Simulation summary

Calculations on the (100) surface plane of Bi2Rh2Sr in P4/nmm with r2SCAN yield a γ_surf of 0.6 J/m^2. With r²SCAN+rVV10, we obtain for NbSe2Cl2 in P-1 an electric field gradient Vzz at Nb of 6.98 ×10²¹ V/m², an EFG asymmetry parameter η at the Nb site of 0.43, a Nb quadrupolar coupling magnitude of 54.0 MHz and a highest NQR transition frequency for Nb of 8.86 MHz. With r2SCAN, we obtain for TaO2I in Cmcm a calculated density of 7.15 g/cc, a decomposition energy (negative if stable) of -17 meV atom⁻¹ and a cohesive energy of 6.07 eV per atom. With r²SCAN+rVV10, we obtain for As27Te29Se17S27 glass (remark: a learned potential made the glass; this method failed its lab check; its conductivities tend to be low) a 600 K thermal conductivity by the Allen-Feldman (AF) method of 0.137 W/(m K). With r2SCAN, we obtain for ZrSr2F8 in C2/m an electric field gradient Vzz at Sr of 6.80 ×10²¹ V/m², an EFG asymmetry parameter η at the Sr site of 0.85, a Sr quadrupolar coupling magnitude of 50.2 MHz, a highest NQR transition frequency for Sr of 7.85 MHz, an electric field gradient Vzz at Zr of 13.0 ×10²¹ V/m² and an EFG asymmetry parameter η at the Zr site of 0.69. With r2SCAN, we obtain for GaInZnSeS3 in P1 (remark: signs depend on the cell's orientation) a piezoelectric coefficient e31 of 0.04 C m⁻², a piezoelectric coefficient e32 of -0.07 C m⁻², a piezoelectric coefficient e33 of -0.01 C m⁻², a piezoelectric coefficient e34 of 0.02 C m⁻², a piezoelectric coefficient e35 of 0.03 C m⁻² and a piezoelectric coefficient e36 of -0.22 C m⁻². Calculations on thulium monoantimonide (TmSb) in Fm-3m with r²SCAN+rVV10 yield a DOS at the Fermi level (SOC included) of 0.11 per eV per atom. With r2SCAN, we obtain for Zn6AuNi in P4/mmm a spectral reflectance R(λ) at 450 nm of 64 %, a spectral reflectance R(λ) at 550 nm of 68 %, a spectral reflectance R(λ) at 633 nm of 68 % and a spectral reflectance R(λ) at 650 nm of 69 %. Calculations on a neutral O vacancy defect in double perovskite MoMgBa2O6 (O-rich regime) with r2SCAN yield a defect formation enthalpy ΔHf of 4.9 eV. With r2SCAN, we obtain for 3C-SiC(100) with a Ni2Ge overlayer an interface energy E_int of 1.55 J/m^2. With r2SCAN, we obtain for SnSc3 in Pm-3m an ε2 at 0.5 eV excluding the intraband (Drude) term of 52, an ε2 at 0.75 eV excluding the intraband (Drude) term of 36, an ε2 at 1 eV excluding the intraband (Drude) term of 23, an ε2 at 1.25 eV excluding the intraband (Drude) term of 17, an ε2 at 1.5 eV excluding the intraband (Drude) term of 12 and an ε2 at 2 eV excluding the intraband (Drude) term of 15. Calculations on skutterudite Ru4PrP12 with r2SCAN yield a modulus of rigidity of 111 GPa, a Young's modulus E of 275 GPa, a Poisson ratio (ν) of 0.24, a calculated density of 5.77 g/cc, a bulk modulus of 174 GPa and a universal anisotropy index A^U of 0.00. Experiment gives Ru4PrP12 (Im-3) a bulk modulus of 207 GPa (give or take 12, at room temperature, by x-ray diffraction under pressure, on a powder).